Simulation summary

crystal, symmetry, system, functional, remark, result, experiment
LaPd2Al, "R-3m, rhombohedral", -, DFT-r2SCAN, -, elastic constant C11 150 GPa; elastic constant C12 71.0 GPa; elastic constant C13 66.8 GPa; elastic constant C33 111 GPa; elastic constant C44 23.8 GPa; elastic constant C14 -4.8 GPa, -
C8H6ClI, "P1, triclinic", -, r2SCAN + SOC, -, hole-band spin splitting 2 meV; conduction-electron spin splitting 5 meV, -
pyrite-type SnO2, "Pa-3, cubic", "under uniaxial strain of +1% in the [111] direction, other dimensions fixed", DFT-PBEsol, -, wavenumber of the lowest-lying optical phonon at the Brillouin zone centre (negative if imaginary) 95.57 cm-1, -
LaAg2BiO2Se2, P4mm, holes, r2SCAN + SOC, "The undoped crystal's own electrons and holes change the coefficient by 10 μV/K or more up to 10¹⁸ per cm³ at 600 K and up to 10²⁰ at 900 K, and the second set's often at heavier doping and lower temperature too. Those values, of which some even have their sign reversed, hang on the gap, and on giving electrons and holes the same relaxation time. r2SCAN usually makes a gap too narrow. HSE06 gives these bands a gap of 0.92 eV", "S (900 K, doping 1e+18 cm⁻³) -193 uV/K; S (900 K, doping 1e+19 cm⁻³) 122 uV/K; S (900 K, doping 1e+20 cm⁻³) 370 uV/K; S (900 K, doping 1e+21 cm⁻³) 184 uV/K", -
SnGe5S3Te3, "P1, triclinic", "Li substitutional on Ge (Li_Ge) (site 3 of 5), 1 in every 10 substituted", SOGGA, doubtful: it includes the strain energy of another functional's geometry, substitution energy E_sub -1.61 eV, -
Ti4TaIr5, "P4/mmm, tetragonal", -, DFT-r2SCAN, -, bulk modulus B 256 GPa, -
SmCuSn, "P6_3/mmc, hexagonal", -, DFT-r2SCAN, -, "CIE L* 71; CIELAB a* 6; CIELAB b* (+ yellow, − blue) 11; CIELAB chroma C* 13", -
SrRuSi2, -, "slab cut parallel to the (010) plane, roughly 8 angstroms thick, using the ordered phase's crystallographic axes", DFT-r2SCAN, -, average DOS within approximately ±0.2 eV of the Fermi level 0.590 states/eV per atom, -
film of W(111) [Im-3m] on Rb2Te(111) [Fm-3m], -, -, r2SCAN+rVV10, this method failed a lab check: work of separation, work of interfacial separation 0.671 J/m^2, -
P21/c NdCuS2(001) on R-3m RbSmS2(0001), -, -, r2SCAN+rVV10 with HSE06 band edges, 4f levels left out, valence band offset of NdCuS2 with respect to RbSmS2 -1.68 eV; conduction band offset of NdCuS2 with respect to RbSmS2 -2.70 eV, -
VZr3Se5Te3, "P3m1, trigonal", -, optB88-vdW, -, net magnetic moment μ 0.11 Bohr magnetons per atom, -
MgAs2O6, "P-31m, trigonal", -, r2SCAN + SOC, -, hole-band spin splitting 0.00 meV; valence-band spin-splitting constant 0.00 eV Å; conduction-electron spin splitting 0.00 meV; spin-splitting parameter α of the conduction band 0.00 eV Å, -
TiPt2S5Se, "P3m1, trigonal", -, rVV10, -, average DOS within approximately ±0.4 eV of the Fermi level 0.207 states/eV per atom, -
FeZn2Al6, "P-62m, hexagonal", under biaxial strain of +0.5% in the (0001) plane, PBEsol+DMFT, -, long-time d-shell moment in the paramagnet (maximum over sites) 0.168 Bohr magnetons; instantaneous d-shell moment (maximum over sites) 1.615 Bohr magnetons; quasiparticle mass enhancement factor m*/mb 1.095, -
Mn3RhAs4, P2/m, -, DFT-r2SCAN, -, elastic constant C11 143 GPa; elastic constant C12 61.4 GPa; elastic constant C13 61.2 GPa; elastic constant C22 147 GPa; elastic constant C23 71.5 GPa; elastic constant C33 135 GPa, -
baryte (BaSO4), -, -, DFT-r2SCAN, -, volume per atom 14.5 Å³ per atom, volume 14.45 Å³/atom (diffraction)
Sc2Zn3Sn, Fmmm, -, DFT-r2SCAN, -, dNN(Zn–Zn) 2.44 Å; nearest-neighbour Zn–Sn distance 2.64 Å; nearest-neighbour Sc–Zn distance 2.93 Å; nearest-neighbour Sc–Sn distance 3.04 Å, -
β-Ga2O3, "C2/m, monoclinic", vacancy–H defect pair (Va_O–H_i), DFT-HSE06, -, "Eb (Va_O^{+2} + H_i^{+1} ⇌ (Va_O-H_i)^{+3}, > 0 is attractive) -0.51 eV", -
Ba3ScSb3, "P2_1/c, monoclinic", -, DFT-HSE06, -, calculated E_gap 1.60 eV, -
Ba2Ni7F18, P-1, at 300 K, r2SCAN+U, -, a-axis phonon thermal conductivity κph 3.0 W m⁻¹ K⁻¹; b-axis lattice thermal conductivity 3.1 W m⁻¹ K⁻¹; κL along c 3.1 W m⁻¹ K⁻¹, -
NbRhCo4, "F-43m, cubic", -, DFT-PBEsol, -, elastic stiffness constant C44 101.0 GPa; largest single-site spin moment (m_max) 1.399 Bohr magnetons; Poisson's ratio νH in the Hill approximation 0.321; aggregate compressional wave velocity VP 6.112 km s⁻¹; transverse elastic wave velocity in the polycrystal 3.138 km s⁻¹; Debye temperature from elastic constants 457.5 K, -
Sc4CdZnO8, "F-43m, cubic", "neutral Zn antisite on the Sc site (Zn_Sc), vs. pure elements, 28 atoms/cell", DFT-r2SCAN, -, E_form 7.64 eV, -
Pd8ZnSi2, "C2/m, monoclinic", -, DFT-r2SCAN, -, electric field gradient (EFG) Vzz at zinc nuclei 2.55 ×10²¹ V/m²; electric field gradient asymmetry η at the zinc nucleus 0.57; magnitude of the Zn quadrupole coupling constant 7.51 MHz; maximum zinc nuclear quadrupole resonance (NQR) frequency 2.13 MHz; electric field gradient (EFG) Vzz at silicon nuclei -0.75 ×10²¹ V/m²; electric field gradient asymmetry η at the silicon nucleus 0.57, -
Ca4Ga2Al, "R-3m, rhombohedral", "neutral Ga self-interstitial (Ga_i), 28-site supercell", PBEsol+D3(BJ), -, average DOS within approximately ±0.4 eV of the Fermi level 0.619 states/eV per atom, -